Calculated properties

CeP$_2$Pd$_2$ (I4/mmm) / DFT (r2SCAN) / net magnetic moment μ: 0.17 μ_B/atom [lab value: saturation moment per atom = 0.386 μB (ThCr2Si2-type tetragonal, single crystal, VSM magnetometry)]
Nb$_3$AlC$_2$ (P6$_3$/mmc) / r2SCAN, Reuss's bound at 300 K / bulk modulus (Reuss bound) at 300 K calculated with r²SCAN: 204.0 GPa
KNpTaO$_6$ (Imma) / r2SCAN shifted to the HSE06 gap / n(0): 2.01 / optical permittivity ε$_{opt}$: 4.06 / index of refraction at 589 nm: 2.09 / long-wavelength Δn: 0.021 / birefringence Δn at 589 nm: 0.025 / Abbe value: 19
W$_5$Cr (Cmmm) / DFT (r2SCAN) / average Bader volume per W atom: 16.1 Å^3 / average Bader volume per Cr atom: 11.1 Å^3
alpha-SrAl$_2$O$_4$ / revPBE / ΔH$_f$: -2.90 eV atom⁻¹ [lab value: formation enthalpy = -2325 kJ/mol (298 K, Barin's thermochemical tables)]
BaBO$_2$(OH) (P2$_1$/c) / r2SCAN shifted to the HSE06 gap / direct absorption onset at α = 1 μm⁻¹: 6.53 eV / calculated blueshift of the absorption onset from the bandgap: 0.76 eV / direct absorption onset at α = 10 μm⁻¹: 7.36 eV / absorption coefficient at 589 nm from direct transitions: 0.00 per μm / maximum theoretical PV efficiency for a 0.5-micrometer-thick absorber (direct absorption only): 0.0 %
NaTl(BF$_4$)$_2$ (P-3) / r2SCAN shifted to the HSE06 gap + spin-orbit coupling / n$_{⊥c}$ (λ = 589 nm): 1.44 / refractive index at 589 nm for light polarized along c: 1.45
GeO2 (P21) / HSE06+BSE / lowest direct exciton binding energy: 1.043 eV / refractive index at 589 nm including excitonic effects: 1.745 [lab value: GeO2 (phase not stated): refractive index = 1.708 (at 589 nm, 4-coordinate polymorph)]
Rb$_3$PmSm$_2$S$_6$ (C2/m) / hybrid DFT (HSE06) (remark: 4f levels left out) / calculated band gap E$_g$: 3.14 eV
RbZnPS$_4$ (P2$_1$/m) / r2SCAN+rVV10 / absolute value of eQV_zz/h at the zinc nucleus: 14.7 MHz / position of the highest-frequency peak in the zinc NQR spectrum: 4.20 MHz / principal component of the electric field gradient at the phosphorus site: 1.12 ×10²¹ V/m² / (V$_{xx}$ − V$_{yy}$)/V$_{zz}$ at the P site: 0.09
Mg$_2$ZnCoF$_8$ (P-1), +1.12% shear deformation between [100] and [001] / DFT (r2SCAN) / largest on-site spin moment: 2.766 Bohr magnetons / strain energy E$_s$: 0.360 meV/atom / σ$_{shear}$: 0.911 GPa
RbUWO$_6$ (Imma) / r2SCAN+U / energy above the convex hull: 28 meV/atom / mass density: 6.42 g/cm^3
C$_{12}$H$_{11}$NO$_7$ (P-1) / r2SCAN+rVV10 shifted to the HSE06 gap / direct absorption onset at α = 1 μm⁻¹: 3.64 eV / calculated blueshift of the absorption onset from the bandgap: 0.04 eV / direct absorption onset at α = 10 μm⁻¹: 3.86 eV / absorption coefficient at 589 nm from direct transitions: 0.00 per μm / maximum theoretical PV efficiency for a 0.5-micrometer-thick absorber (direct absorption only): 0.7 %
FePuF$_5$ (C2/c) / hybrid DFT (HSE06) / largest sphere-integrated Pu moment magnitude: 4.37 Bohr magnetons / largest sphere-integrated Fe moment magnitude: 3.44 Bohr magnetons
AgPtAsS$_2$ (Cmc2$_1$) / DFT (r2SCAN) / C$_{11}$: 151 GPa / C$_{12}$: 84.7 GPa / C$_{13}$: 54.2 GPa / C$_{22}$: 153 GPa / C$_{23}$: 66.7 GPa / C$_{33}$: 205 GPa
K$_2$CdUS$_4$ (P2/m) / hybrid DFT (HSE06) / calculated band gap E$_g$: 2.57 eV